## Al2Ga5Zn4 (space group C2/m)
r2SCAN results
colour CIELAB (L*): 93
colour CIELAB (a*): 0.00
colour CIELAB (b*): -1
colour CIELAB (C*): 1

## monoclinic Li3BN2
r2SCAN with HSE06 band edges results
p type limit above valence band: 1.37 eV
n type limit below conduction band: 0.87 eV

## InSbSe (space group Pm)
r2SCAN+rVV10 results
vibrational free energy (50 K): 21 meV/atom
vibrational free energy (100 K): 14 meV/atom
vibrational free energy (200 K): -15 meV/atom
vibrational free energy (298 K): -54 meV/atom
vibrational free energy (600 K): -220 meV/atom
vibrational free energy (1000 K): -500 meV/atom

## type-I clathrate Sn (space group Pm-3n)
HSE06 results
calculated band gap: 1.29 eV
observed: Sn (Fd-3m): band gap = 0 eV (at an unstated temperature)

## ZrPbCa2O6(112) slab (space group P21/c)
r2SCAN results
surface energy: 1.21 J/m²

## Co3U2Si5 (space group Ibam)
r2SCAN results
states at the Fermi level per eV per atom of its element (U 6d): 0.14
states at the Fermi level per eV per atom of its element (U 5f): 0.93
states at the Fermi level per eV per atom of its element (Co 3d): 0.28
states at the Fermi level per eV per atom of its element (Si 3p): 0.082

## Al4Sr11BaO16F4 (space group P422)
r2SCAN results
hole mass (in the ab plane): 2.8 m_e
hole mass (along c): 1.6 m_e

## NiCo2Mn3(PO4)6 (space group P1)
r2SCAN+U results
energy above hull: 38 meV/atom
density: 3.65 g/cm³

## C14H13N5O5 (space group P-1)
r2SCAN+rVV10 results
nearest neighbours (C–H): 1.08 Å
nearest neighbours (H–N): 1.08 Å
nearest neighbours (C–O): 1.21 Å
nearest neighbours (O–N): 1.23 Å
nearest neighbours (C–N): 1.29 Å
nearest neighbours (N–N): 1.33 Å

## Pt3Sc2Lu (space group Cmmm)
r2SCAN results
bulk modulus: 145 GPa

## C26H12S8 (space group P-1)
HSE06+D3(BJ) results
remark: doubtful: it includes the strain energy of another functional's geometry
formation energy: 0.11 eV per atom

## BiIrS (space group P213), N on S's site
r2SCAN with HSE06 band edges results
zero phonon line (electron capture at charge 0): 0.83 eV
relaxation energy (electron capture at charge 0): 0.49 eV
mean phonon energy (electron capture at charge 0): 26 meV
lower bound on the Huang Rhys factor (electron capture at charge 0): 19.0
classical barrier to nonradiative capture (electron capture at charge 0): 0.06 eV